First-principles data

Sr$_{0.5}$Pb$_{0.5}$Hf$_{0.75}$Ge$_{0.25}$O$_{3}$/SrSn$_{0.75}$Zr$_{0.25}$O$_{3}$ heterostructure on Sr$_{0.5}$Pb$_{0.5}$Hf$_{0.75}$Ge$_{0.25}$O$_{3}$(001)
functional: a dielectric-dependent hybrid + spin-orbit coupling
remark: this method failed a lab check: barrier for electrons
conduction band offset E$_{c}$(second layer) − E$_{c}$(first layer): -0.036 eV

LaNiSn (space group Pnma)
functional: r2SCAN
maximum phonon frequency: 186 1/cm
average phonon frequency: 115 1/cm
θ$_{D}$ (from mean phonon frequency): 221 K
largest phonon DOS gap: 0 1/cm
zero-point energy: 21.5 meV atom⁻¹
heat capacity per unit mass at constant volume and 298 K: 0.230 J/g·K

6H-carborundum, electron transport
functional: r2SCAN + spin-orbit coupling
highest power factor normalised by the relaxation time at 300 K: 16 ×10¹⁰ W/(m K² s)
highest power factor normalised by the relaxation time at 600 K: 40 ×10¹⁰ W/(m K² s)
highest power factor normalised by the relaxation time at 900 K: 66 ×10¹⁰ W/(m K² s)

BaCrLi$_{3}$N$_{3}$ (space group R$\bar{3}$)
functional: r2SCAN
principal component of the electric field gradient at the nitrogen site: 0.95 ×10²¹ V/m²
N-site field-gradient asymmetry parameter: 0.65
magnitude of the N quadrupole coupling constant: 0.471 MHz
highest zero-field quadrupole resonance frequency of the N nuclei: 0.429 MHz

BrCs$_{2}$O$_{2}$ (space group C2/m)
functional: r2SCAN+rVV10
separation of the two highest valence bands in the VBM spin channel: 0.45 eV

amorphous niobium tellurium oxide (Nb$_{0.11}$Te$_{0.89}$O$_{2.055}$)
functional: r2SCAN
remark: a learned potential made the glass
static dielectric constant: 24.612

SbS2 (space group C2/m)
functional: HSE06
computed band-gap energy: 1.72 eV

Ti4ZnGe7 (space group I-4m2)
functional: r2SCAN
incompressibility: 119 GPa

La$_{3}$MgZn$_{2}$ (space group P4/mmm)
functional: r2SCAN
stiffness matrix element C$_{11}$: 60.7 GPa
stiffness matrix element C$_{12}$: 37.6 GPa
stiffness matrix element C$_{13}$: 34.2 GPa
stiffness matrix element C$_{33}$: 52.4 GPa
stiffness matrix element C$_{44}$: 35.1 GPa
stiffness matrix element C$_{66}$: 34.9 GPa

Au$_{2}$HgSSe$_{3}$Si (space group Cm)
functional: PBEsol
remark: doubtful: it relaxed to a cell whose proportions differ from the given one's by over 8%
direction-averaged hole mass m$_{h}$ (harmonic mean): 0.454 m₀
median optical excitation energy: 3.175 eV

YScIr3Al (space group R3m), neutral Y vacancy, Y-rich
functional: r2SCAN
E$_{form}$: 3.22 eV

Ni$_{2}$O$_{4}$Zn(101) surface (space group I4$_{1}$/a), terminated by half a plane of Ni, with Zn beneath
functional: r2SCAN
γ$_{surf}$: 1.48 J/m2

AgMnO$_{2}$ (space group C2/m), -1% biaxial strain parallel to (100)
functional: LDA
remark: not the ground state
average DOS within approximately ±0.2 eV of the Fermi level: 0.235 states/eV per atom
avg. Fermi velocity v$_{F}$: 2.010 10⁵ m/s
spin polarization near the Fermi level: -4.00 %
highest spin moment of any atom: 3.514 μ_B

BaSiO3 (space group P212121), interstitial H, in the growth that favours it most
functional: r2SCAN with HSE06 band edges
E$_{form}$ (E$_{F}$ at midgap): 0.92 eV

As$_{3}$B$_{2}$Ga$_{2}$Sb (space group P3m1), -1% biaxial strain parallel to (10$\bar{1}$0)
functional: TM
computed band-gap energy: 0.00 eV

Y4TiO4Se4 (space group C2/m)
functional: HSE06 + spin-orbit coupling
Seebeck coefficient S (undoped, DOS scattering, 600 K): -202 μV K⁻¹
Seebeck coefficient S (undoped, DOS scattering, 900 K): -393 μV K⁻¹

C$_{9}$H$_{6}$S$_{2}$ (space group P$\bar{1}$)
functional: r2SCAN+rVV10
energy separation between the two highest valence bands: 0.07 eV

TlZnPuS3 (space group Cmcm)
functional: r2SCAN+rVV10 shifted to the HSE06 gap
refractive index n$_{a}$ at 589 nm: 2.62
refractive index at 589 nm for light polarized along b: 2.39
refractive index n in the crystallographic c direction at λ = 589 nm: 2.48

C$_{24}$H$_{26}$N$_{4}$O$_{6}$S$_{2}$ (space group P$\bar{1}$)
functional: r2SCAN+rVV10
stiffness matrix element C$_{24}$: -6.7 GPa
stiffness matrix element C$_{25}$: -4.3 GPa
stiffness matrix element C$_{26}$: 3.0 GPa
stiffness matrix element C$_{34}$: -0.7 GPa
stiffness matrix element C$_{35}$: -0.2 GPa
stiffness matrix element C$_{36}$: 3.0 GPa

Cd3HgSSe3 (space group Amm2)
functional: MACE-MPA-0 (machine-learned potential)
volume: 29.5 Å³/atom

FeNi$_{2}$O$_{6}$Pd (space group R3), at T = 300 K
functional: r2SCAN+U
size of cubic forces relative to harmonic forces in per cent for classical thermal motion: 15
percent 4-phonon contribution to τ⁻¹ of heat-carrying phonons: 2
wave-like tunneling share of κ$_{L}$ in percent: 2

alpha-quartz-type iron(III) phosphate (space group P3$_{1}$21)
functional: r2SCAN+U
magnetic moment per atom: 0.00 μB/atom

Pt$_{4}$Si$_{5}$V (space group P3m1)
functional: mBEEF
remark: doubtful: it includes the strain energy of another functional's geometry
formation energy per atom: -0.51 eV per atom

Ba$_{3}$Ga$_{2}$Ge$_{2}$ (space group Immm)
functional: r2SCAN
remark: metallic, and in good metals electrons carry most of the heat
κ$_{e}$ (Wiedemann–Franz, 300 K): 7.2 W m-1 K-1
B/G: 1.52
compressional wave velocity: 3.60 km s⁻¹
transverse speed of sound: 2.13 km s⁻¹
mean sound speed: 2.36 km s⁻¹
Debye temperature (Θ$_{D}$): 223 K
amorphous limit of the lattice thermal conductivity: 0.44 W m-1 K-1

F$_{8}$Mg$_{2}$NiSr(010) surface (space group Cmmm), F-terminated, with F and SrMg$_{2}$NiF$_{4}$ beneath
functional: r2SCAN+U
computed electronic band gap of the surface: 4.34 eV

Al$_{3}$Ca$_{3}$PtSn$_{2}$ (space group P$\bar{6}$2m)
functional: r2SCAN
magnitude of the Al quadrupole coupling constant: 6.77 MHz
highest zero-field quadrupole resonance frequency of the Al nuclei: 1.99 MHz
principal component of the electric field gradient at the tin site: -24.2 ×10²¹ V/m²
Sn-site field-gradient asymmetry parameter: 0.00

PPt$_{3}$Y (space group I4mm)
functional: r2SCAN
intensity reflection coefficient at 450 nm: 52 %
intensity reflection coefficient at 550 nm: 41 %
intensity reflection coefficient at 633 nm: 57 %
intensity reflection coefficient at 650 nm: 58 %

Sc5Ga2Al (space group I4/mcm)
functional: r2SCAN
Fermi-level density of states: 0.74 per eV per atom

IrNSr$_{6}$ (space group C2/m)
functional: r2SCAN+rVV10
remark: metallic, and in good metals electrons carry most of the heat
B/G: 1.64
compressional wave velocity: 3.06 km s⁻¹
transverse speed of sound: 1.77 km s⁻¹
mean sound speed: 1.97 km s⁻¹
Debye temperature (Θ$_{D}$): 175 K
amorphous limit of the lattice thermal conductivity: 0.33 W m-1 K-1

C$_{6}$H$_{18}$I$_{4}$N$_{2}$Pb (space group P2$_{1}$/c)
functional: r2SCAN+rVV10
electron effective mass parallel to the layers: 0.31 m₀
density-of-states mass of conduction electrons: 0.91 m₀
N$_{c}$ at 300 K: 2.2e+19 cm⁻³
energy offset of the second conduction band from the first: 0.24 eV
effective mass of a hole (m*$_{h}$): 0.69 m₀
in-plane hole effective mass: 0.46 m₀

Cl$_{2}$NbSe$_{2}$ (space group P$\bar{1}$), electron transport
functional: HSE06 + spin-orbit coupling
S at carrier concentration 1e+18 cm⁻³ and T = 300 K: -662 μV K⁻¹
S at carrier concentration 1e+19 cm⁻³ and T = 300 K: -464 μV K⁻¹
S at carrier concentration 1e+20 cm⁻³ and T = 300 K: -269 μV K⁻¹
S at carrier concentration 1e+21 cm⁻³ and T = 300 K: -88 μV K⁻¹

hcp ruthenium metal (space group P6$_{3}$/mmc)
functional: vdW-DF2
incompressibility: 248 GPa
measured: bulk modulus = 314 GPa (single crystal, 295 K)